Simulation summary

DFT-r2SCAN run on Cu₂Au₃Ga₂ [C2/m, #12] finished: product of resistivity and electron mean free path along the least favourable axis = 12.5 ×10⁻¹⁶ Ω m²
DFT-r2SCAN run on BaNi2Si [Pmmn], (001) surface, ending in Ba over Ni2Si finished: mean of the two principal surface stresses (tension positive) = 1.1 N/m
DFT-r2SCAN run on O₀.₆₆₆₇Te₀.₃₃₃₃ glass, Ta dopant on a Te site, mean over sites, Fermi level at the valence band's top, against bcc Ta and trigonal Te (remark: the same calculation in HSE06 failed its lab check; a learned potential made the glass) finished: formation energy of the +1 charge state = -7.79 eV, formation energy of the 0 charge state = -5.63 eV, formation energy of the -1 charge state = -3.84 eV
DFT-r2SCAN run on YCrS₃ [Pnma, #62] finished: average Bader volume of Y = 14.0 Å3, average Bader volume of Cr = 9.7 Å3, average Bader volume of S = 23.9 Å3
DFT-r2SCAN run on AgAu₂Zn [Cmmm, #65] finished: volume = 16.6 Å³/atom
DFT-r2SCAN run on Pd₂Cu₃Ag [P4/mmm, #123] finished: average Bader charge of Pd = -0.28 e, average Bader charge of Cu = 0.21 e, average Bader charge of Ag = -0.06 e
DFT-r2SCAN run on (Y₀.₃₇₅Lu₀.₆₂₅)₂O₃ [Ia-3, #206], random alloy finished: ΔH_f = -3.86 eV/atom
DFT-r2SCAN run on Zr₂TiSnO₈ [P2, #3] finished: average Bader volume of Zr = 10.1 Å3, average Bader volume of Ti = 7.1 Å3, average Bader volume of Sn = 10.0 Å3, average Bader volume of O = 13.0 Å3
r²SCAN+rVV10 run on Ho₆RhBi₂ [P-62m, #189] finished: Ho-projected ⟨ω_ph⟩ = 89 cm^-1, Rh-projected ⟨ω_ph⟩ = 87 cm^-1, Bi-projected ⟨ω_ph⟩ = 84 cm^-1
DFT-r2SCAN run on NiPdS₂ [P-4m2, #115] finished: Ni-site V_zz = -11.2 ×10²¹ V/m², electric field gradient asymmetry η at the nickel nucleus = 0.02, magnitude of C_Q(Ni) = 43.9 MHz, highest nuclear quadrupole resonance frequency of nickel = 21.9 MHz
r²SCAN shifted to the HSE06 gap run on Na₃PdGa₃O₈ [R-3m, #166] finished: refractive index in the long-wavelength limit = 1.97, clamped-ion dielectric permittivity ε(∞) = 3.88, refractive index n (λ = 589 nm) = 2.03, double refraction at long wavelengths = 0.182, optical birefringence at 589 nm = 0.209, Abbe number (ν_d) = 22
DFT-HSE06 run on TbAl₃Cl₁₂ [P3₁12, #151] (remark: 4f levels left out) finished: theoretical direct band gap = 5.65 eV
r²SCAN+rVV10 run on TiGe₂ (111) [Fddd] deposited on NaN₃ (11-20) [R-3m], coincidence cell 2 finished: shortest distance across the interface = 2.43 Å, interfacial dipole = 0.495 eV
DFT-r2SCAN run on SrZn₇Al₅ [Imm2, #44] finished: L* (CIELAB colour) = 90, CIELAB a* = 1, yellowness (b*) = 0.00, chroma (C*_ab) = 1
DFT-PBEsol run on wolframite-type indium tantalate, biaxial ε_∥ = -1%, (001) plane finished: electron band mass = 1.05 m0
DFT-r2SCAN run on TaMoMn₄ [F-43m, #216] finished: interband imaginary permittivity ε″ at 0.5 eV = 72, interband imaginary permittivity ε″ at 0.75 eV = 51, interband imaginary permittivity ε″ at 1 eV = 41, interband imaginary permittivity ε″ at 1.25 eV = 39, interband imaginary permittivity ε″ at 1.5 eV = 38, interband imaginary permittivity ε″ at 2 eV = 29
DFT-r2SCAN run on Cs₂TiGe₃O₉ [P6₃/m, #176] finished: magnitude of C_Q(Ti) = 8.10 MHz, highest nuclear quadrupole resonance frequency of titanium = 1.74 MHz, Ge-site V_zz = 9.00 ×10²¹ V/m², electric field gradient asymmetry η at the germanium nucleus = 0.89, magnitude of C_Q(Ge) = 42.7 MHz, highest nuclear quadrupole resonance frequency of germanium = 6.64 MHz
SCAN run on Th2S3 [Pnma] finished: volume = 23.3 Å³/atom [experiment: volume 23.61 Å³/atom (diffraction)]
r²SCAN+rVV10 run on I4/mmm Na2HgO2(001) on P4mm BaTiO3(110) finished: work of interfacial separation = 0.497 J m-2, shortest distance across the interface = 2.20 Å, interfacial dipole = -1.31 eV
DFT-r2SCAN run on Ca₉Mn₂N₈ [Cm, #8] finished: inverse volume compressibility = 54.3 GPa
r²SCAN+rVV10 run on C8H20Cl4N2Pb [P21/c] finished: 2p orbital population per N atom (occupied states) = 4.0, N 2p-band center vs. VBM (occupied states) = -8.24 eV, 1s orbital population per H atom (occupied states) = 0.7, H 1s-band center vs. VBM (occupied states) = -6.13 eV, 6s orbital population per Pb atom (occupied states) = 2.0, Pb 6s-band center vs. VBM (occupied states) = -6.20 eV
r²SCAN+rVV10 with HSE06 band edges run on CuPN₂ (101) [I-42d] on SrBi₂O₄ (100) [C2/m] finished: hole barrier from the film into the substrate = 0.286 eV, electron barrier from the substrate into the film = 0.0414 eV
r²SCAN+rVV10 run on Pr₂O₂S (0001) [P-3m1] deposited on Bi₂Te₃ (0001) [R-3m] finished: work of interfacial separation = 0.29 J m-2, shortest distance across the interface = 3.25 Å, interfacial dipole = 0.05 eV
DFT-r2SCAN run on LaNiSn [Pnma], neutral La vacancy, La-rich finished: formation energy of the unrelaxed defect = 3.41 eV, change in total magnetic moment = 0.0 Bohr magnetons
DFT-HSE06 run on KRuO3 [R-3] finished: theoretical band gap E_g = 2.20 eV
PBEsol+DMFT run on HfNb₂CrC₄ [C2/m, #12] finished: long-time d-shell moment in the paramagnet (maximum over sites) = 1.853 Bohr magnetons, largest unscreened (instantaneous) d-shell local moment = 2.515 Bohr magnetons
DFT-r2SCAN run on MnPd₁₂Au₃ [P4/mmm, #123] finished: Mn 3d PDOS at E_F (states/eV/Mn atom) = 0.14, Pd 4d PDOS at E_F (states/eV/Pd atom) = 1.04, Au 5d PDOS at E_F (states/eV/Au atom) = 0.16
r²SCAN with HSE06's shift run on amorphous Ta71Si24Ga5 oxide (remark: a learned potential made the glass) finished: theoretical Tauc gap energy E_T = 4.83 eV, n(633 nm) = 1.917
DFT-r2SCAN run on Pr₄Pd₁₀In₂₁ [C2/m, #12] finished: DOS(E_F) = 0.31 per eV per atom
DFT-HSE06 run on Al₈N₅P₃ [P3m1, #156] finished: theoretical band gap E_g = 0.00 eV
r²SCAN + spin-orbit coupling run on zirconium silicon selenide [P4/nmm, #129], holes (remark: The undoped crystal's own electrons and holes change the coefficient by 10 μV/K or more up to 10²⁰ per cm³ at 300 K, up to 10²⁰ at 600 K and up to 10²¹ at 900 K, and the second set's often at heavier doping and lower temperature too. Those values hang on the overlap, and on giving electrons and holes the same relaxation time. r2SCAN can close a real gap. HSE06 gives these bands no gap) finished: thermopower S with 1e+18 carriers/cm³ at 900 K = 15 uV/K, thermopower S with 1e+19 carriers/cm³ at 900 K = 16 uV/K, thermopower S with 1e+20 carriers/cm³ at 900 K = 27 uV/K, thermopower S with 1e+21 carriers/cm³ at 900 K = 65 uV/K
GW (G₀W₀@r²SCAN) run on Ag3In(PO4)2 [C2/m] finished: theoretical band gap E_g = 3.56 eV